Crystal & Symmetry & Case & Method & Result & lab value \\
\hline
c-boron phosphide & - & -0.75% [111] uniaxial strain & GFN1-xTB (tight binding) & strain energy E$_s$ 0.756 meV/atom; uniaxial stress (+ tensile, − compressive) -2.735 GPa & - \\
LiSrPo3 & P4/nmm & - & r²SCAN+rVV10 & width of the transparency window above the lowest plasmon 0.07 eV; photon-energy span of the hyperbolic band 2.31 eV; chroma 46; lightness in CIE L*a*b* colour space 83; a* -9; color coordinate b* 45 & - \\
triclinic (Se$_3$S$_3$)(Cl$_2$)$_3$ & P1, #1 & - & r²SCAN+D4 & net magnetic moment μ 0.0 μB/atom & - \\
orthorhombic WMoSe$_4$ & Pmma, #51 & two-dimensional structure, thickness 1 layer & r²SCAN+rVV10 & energy of cleavage 0.4 J/m² & - \\
rock salt cesium chloride & Fm$\bar{3}$m, #225 & - & revPBE+D3 & average volume per atom 46 Å³ per atom & volume 43.24 Å³/atom (diffraction) \\
RbSnTeCl & Pmn21 & - & HSE & average volume per atom 36 Å³ per atom & - \\
half-Heusler lithium zinc phosphide & - & -0.75% [111] uniaxial strain & GGA-PBEsol & lattice parameter along the a axis 5.675 Å; crystallographic density D$_x$ 3.754 g/cm³; average distance from each atom to its closest neighbor 2.447 Å; shortest Zn–neighbor distance in the first coordination shell 2.445 Å; longest Zn–neighbour distance in the first coordination sphere 2.462 Å; strain averaged over the two transverse directions 0.133 % & unstrained LiZnP (F-43m): a = 5.76 Å \\
orthorhombic Ca$_2$AcPd & Pnma, #62 & - & r²SCAN & crystallographic density D$_x$ 5.09 g/cm³; cohesive energy 3.36 eV per atom & - \\